First-principles data

Crystal, Symmetry, Case, Method, Result, measured
tetragonal ordered GaSb0.5As0.5, "I-42d, no. 122", -, Boltzmann equation in r²SCAN+rVV10, ratio of largest to smallest principal lattice thermal conductivity at 300 K from the phonon Boltzmann equation at the r²SCAN level 1.14; r2SCAN BTE phonon thermal conductivity κ_ph in the direction of poorest heat conduction at 300 K 19.90 W/m-K; r2SCAN+vdW average phonon linewidth-to-frequency ratio at 300 K 0.5 %; orientation-averaged phonon thermal conductivity at 300 K from r²SCAN Boltzmann transport calculations 21.75 W/m-K, -
rhombohedral Y2GeTe, "R-3m, no. 166", -, DFT (r2SCAN), heat of formation -1.42 eV atom⁻¹, -
tetragonal NiRh2Ti, "P4/mmm, no. 123", -, DFT-PBEsol, calculated VBM–CBM gap 0.00 eV, -
NiAs on c-BN(001), -, -, DFT (r2SCAN), areal energy density of the interface 4.47 J/m^2, -
rhombohedral Sr8AsP3Br4, "R-3m, no. 166", -, r²SCAN+rVV10, energy spacing of the two uppermost valence bands 0.00 eV, -
orthorhombic Ag3Mg5Ca2, "Cmc21, no. 36", -, DFT (r2SCAN), Ca 3d projected DOS at the Fermi level (states/eV per Ca atom) 0.65; Ag 4d projected DOS at the Fermi level (states/eV per Ag atom) 0.028, -
triclinic ordered Ba0.5Ca0.5O2, "P-1, no. 2", -, r²SCAN shifted to the HSE06 gap, long-wavelength refractive index 1.77; high-frequency relative permittivity 3.14; index of refraction at 589 nm 1.80; double refraction at long wavelengths 0.146; birefringence (λ = 589 nm) 0.156; Abbe no. 44, -
tetragonal PtRh6V, "P4/mmm, no. 123", -, DFT (r2SCAN), density of states at the Fermi energy 1.05 per eV per atom, -
orthorhombic Mg2Ca3Ba2, "Cmmm, no. 65", -, DFT (r2SCAN), bulk modulus of elasticity 12.8 GPa, -
CaAl2, R-3m, -, WC, "near-Fermi-level density of states (DOS, window half-width ≈ 0.2 eV) 0.487 states/eV per atom; mean carrier speed at the Fermi energy 6.757 10⁵ m/s", -
Ba2CuTeO6, I4/mmm, -, r²SCANh, average volume per atom 13.5 Å³/atom, Ba2CuTeO6 (I4/m): volume = 13.50 Å³/atom (diffraction)
orthorhombic CuRuY, "Imma, no. 74", (001)-plane biaxial strain: +2%, hybrid DFT (HSE06), calculated VBM–CBM gap 0.00 eV, -